First-principles data

At the r²SCAN+U level, Mn7F16 [R-3, rhombohedral] shows a hole effective mass mh* in the (001) plane of 5.8 mₑ and a c-axis hole mass mh,c of 29 mₑ.
At the DFT-HSE06 level, SnAu2Rb2 [C2/c, monoclinic] shows a calculated VBM–CBM gap of 0.00 eV.
At the r²SCAN+rVV10 level, Bi (0001) on top of thortveitite-type Sc2Si2O7 (110) (remark: this method failed a lab check: a work of adhesion's change between two substrates) shows a work of separation of 0.27 J m⁻², a metal–substrate work of adhesion Wa (not exceeding 2σ_metal) of 0.27 J m⁻² and an angle of contact of 98 °.
According to r²SCAN+rVV10, Hg2PbS2I2 [P4/mbm, tetragonal] has a slope of Eg versus pressure of -147 meV/GPa, a calculated ∂Eg/∂(ln V) of 4.89 eV, a calculated logarithmic volume derivative of the minimum direct bandgap of 3.60 eV and an incompressibility K of 33.3 GPa.
At the HSE12 level, CoMn [Pmma, orthorhombic] shows a wavenumber of the lowest-lying optical phonon at the Brillouin zone centre (negative if imaginary) of 161.5 cm-1.
According to r²SCAN+rVV10, NaCa2Al4(CO3)4(OH)8Cl [P4/nmm, tetragonal] has a hole effective mass mh* in the (001) plane of 5.2 mₑ and a c-axis hole mass mh,c of 16 mₑ.
At the r²SCAN+U level, NiBa4SbO8 [Cmmm, orthorhombic] shows an rms vibrational amplitude of Ba in the a direction at 298 K of 0.084 Å, an rms vibrational amplitude of Ba in the b direction at 298 K of 0.072 Å, a root mean square atomic displacement (Ba, ∥ c, 298 K) of 0.083 Å, an rms vibrational amplitude of Ni in the a direction at 298 K of 0.070 Å, an rms vibrational amplitude of Ni in the b direction at 298 K of 0.065 Å and a root mean square atomic displacement (Ni, ∥ c, 298 K) of 0.070 Å.
At the DFT-r2SCAN level, Zn4CuPt5 [P4/mmm, tetragonal] shows a calculated band gap in the presence of spin-orbit coupling of 0.00 eV.
According to DFT-r2SCAN, VSc6O12 [R-3, rhombohedral] has a dNN(V–O) of 1.88 Å and a dNN(Sc–O) of 2.03 Å.
According to DFT-r2SCAN, SnZr4S8 [R-3m, rhombohedral] has a N(EF) including spin-orbit coupling of 0.40 per eV per atom.
In experiments on MnCoLa2O6 (P21/c), the saturation moment per atom is 0.568 μB (powder, 5 K, vibrating-sample magnetometry at 5 T). According to r²SCAN+U, rhombohedral MnCoLa2O6 has a volume magnetization μ0M of 0.59 T.
At the r²SCAN+D3(BJ) level, K3CsH4 [I4/mmm, tetragonal] shows a wavenumber of the lowest-lying optical phonon at the Brillouin zone centre (negative if imaginary) of 53.05 cm-1, an average high-frequency dielectric constant of 2.696, an orientationally averaged refractive index in the long-wavelength limit of 1.642 and a refractive index difference ne − no of -0.009.
At the r²SCAN+rVV10 level, the (021) surface plane of C14H18O12S2Zn [P-1, triclinic] (terminated by O over 3 H) shows a shift of the outer O atoms toward the vacuum, relative to the slab midplane of -0.39 Å.
At the r²SCAN and HSE06 level, LiEuPS4 [I41/acd] shows an optical dielectric constant of 4.14, an ε_ionic of 2.89, a RI of 2.04, a birefringence δ of 0.023, a reflectance R (hν < Eg) of 0.116 and an electronic part of the polarisability (αel) of 19.9 Å³ per formula unit.
According to r²SCAN+rVV10, Pb5SeS4 [I4/mmm, tetragonal] has a ΔE(VB1–VB2) of 0.20 eV.
According to DFT-r2SCAN, BiSn/Al2O3 (remark: a learned potential made the glass; this method failed a lab check: effective work function on HfO₂) has an effective work function of 4.164 eV.
At the DFT-HSE06 level, the (10-10) surface of La3CuSnSe7 [P63] (ending in Se over Se and La, from the bulk band edges) shows a surface IP of 5.88 eV.
At the DFT-r2SCAN level, the (101) surface plane of AlK2F5 [P4/mmm, tetragonal] (terminated by KF over 2 F, from the bulk band edges) shows a surface IP of 7.15 eV.
According to r²SCAN+rVV10, Pb15TiO17 [Pmm2] has an average partial charge on lead by Bader partitioning of 1.24 e, an average partial charge on titanium by Bader partitioning of 2.26 e and an average partial charge on oxygen by Bader partitioning of -1.23 e.
According to r²SCAN with HSE06 band edges, a Ge-site vacancy (V_Ge) in antifluorite Mg2Ge (remark: further charges may be stable) has a (2+/+) double donor level above the valence band of 0.47 eV, a (2+/+) double donor level below the conduction band of 0.04 eV, a (+/0) donor level above the valence band of 0.50 eV and a (+/0) donor level below the conduction band of 0.01 eV.
According to r²SCAN+rVV10, a cubic Xe (111)/HfO2 (010) (Pbca) stack has a work of separation of 0.244 J m⁻², a minimum atom–atom distance between film and substrate of 3.36 Å and an interface dipole of -0.593 eV.
According to HISS, PdK2S2 [Pbam, orthorhombic] has a calculated VBM–CBM gap of 2.78 eV.
At the r²SCAN+rVV10 level, K6TeBr4 [Cmcm] shows a K 3p PDOS per atom integrated over occupied states of 6.0, a barycentre of the filled part of the K 3p band referenced to the valence band edge Ev of -14.15 eV, a Te 5s PDOS per atom integrated over occupied states of 1.8, a barycentre of the filled part of the Te 5s band referenced to the valence band edge Ev of -9.12 eV, a Te 5p PDOS per atom integrated over occupied states of 5.4 and a barycentre of the filled part of the Te 5p band referenced to the valence band edge Ev of -0.70 eV.
At the r²SCAN+rVV10 level, amorphous As42Se58 (remark: a learned potential made the glass) shows a phonon heat capacity Cv(100 K) in the harmonic approximation of 0.225 J/(g K), a phonon heat capacity Cv(150 K) in the harmonic approximation of 0.269 J/(g K), a phonon heat capacity Cv(200 K) in the harmonic approximation of 0.289 J/(g K), a phonon heat capacity Cv(250 K) in the harmonic approximation of 0.300 J/(g K), a phonon heat capacity Cv(300 K) in the harmonic approximation of 0.307 J/(g K) and a phonon heat capacity Cv(400 K) in the harmonic approximation of 0.314 J/(g K).
According to DFT-r2SCAN, Y3Au [Cmcm] has a volume magnetization μ0M of 0.14 T and a spin polarisation at the Fermi level of 12 %.
At the DFT-r2SCAN level, Ir6RuFe2 [P-1, triclinic] shows a Fe 3d projected DOS at the Fermi level (states/eV per Fe atom) of 0.72, a Ru 4d projected DOS at the Fermi level (states/eV per Ru atom) of 1.02 and an Ir 5d projected DOS at the Fermi level (states/eV per Ir atom) of 0.93.
At the DFT-r2SCAN level, InAgI2 [I4/mcm, tetragonal] shows a ρ of 5.83 g cm⁻³, an E_hull (compound itself excluded from the hull) of 56 meV per atom and a cohesive energy Ec of 2.36 eV per atom.
According to DFT-PBEsol, BiTlTe2 [R3m, rhombohedral] has a wavenumber of the lowest-lying optical phonon at the Brillouin zone centre (negative if imaginary) of 44.82 cm-1.
At the r²SCAN with spin–orbit coupling level, conduction electrons in ZnGeAsP [R3m, rhombohedral] (remark: The undoped crystal's own electrons and holes change the coefficient by 10 μV/K or more up to 10¹⁹ per cm³ at 300 K, up to 10²⁰ at 600 K and up to 10²⁰ at 900 K, and the second set's often at heavier doping and lower temperature too. Those values hang on the overlap, and on giving electrons and holes the same relaxation time. r2SCAN can close a real gap. HSE06 gives these bands a gap of 0.04 eV) shows a (PF/τ)_max (300 K) of 15 ×10¹⁰ W/(m K² s), a (PF/τ)_max (600 K) of 36 ×10¹⁰ W/(m K² s) and a (PF/τ)_max (900 K) of 62 ×10¹⁰ W/(m K² s).
At the r²SCAN shifted to the HSE06 gap level, TiPu2Na3S6 [C2/m, monoclinic] shows a calculated absorption threshold measured from the band-gap energy of 0.27 eV, a direct optical absorption onset E_onset at 10 μm⁻¹ of 1.82 eV, an α_direct at λ = 589 nm of 22 per μm and an ideal solar conversion efficiency of a 0.5 micron thick PV cell without phonon-assisted absorption of 23.8 %.
At the PET-MAD-S 1.6 (machine-learned potential) level, gamma-Ta2Ba4O9 [P63/m, hexagonal] (+2.4% [1-100] uniaxial strain) shows an elastic strain energy of 2.977 meV per atom and a uniaxial stress (tension positive) of 2.221 GPa.
According to DFT-PBEsol, BaSiO3 [R-3m, rhombohedral] (-4.5% [1-100] uniaxial strain) has an elastic strain energy of 19.06 meV per atom and a uniaxial stress (tension positive) of -11.89 GPa.